Calculations on the (01-1) surface of rhodonite (MnSiO3) (top layer half a layer of O, then Mn (out of MnO), O (out of MnO), half a layer of O and Si) with r²SCAN+U yield an outer atoms move out from slab middle (O) of 0.04 Å.
With r2SCAN, we obtain for Sc2PtAu [No. 123] a shear modulus of 42.5 GPa, a Young's modulus of 115 GPa, a Poisson ratio of 0.35, a density of 10.8 g/cm³, a hydrostatic bulk modulus of 132 GPa and a universal anisotropy index of 0.22.
With HSE06, we obtain for Cu2Cr2O7 [No. 43] a sizes of the largest moments within atomic spheres (Cr) of 0.76 μB, a sizes of the largest moments within atomic spheres (Cu) of 0.72 μB and a sizes of the largest moments within atomic spheres (O) of 0.10 μB.
In the lab, unstrained W0.5Mo0.5S2 (alloy, P63/mmc) shows a band gap of 1.4 eV (photoluminescence at ambient conditions). Calculations on ordered W0.5Mo0.5S2 [No. 187] (+1.5% biaxial strain in the (0001) plane) with N12-SX yield a calculated band gap of 1.02 eV.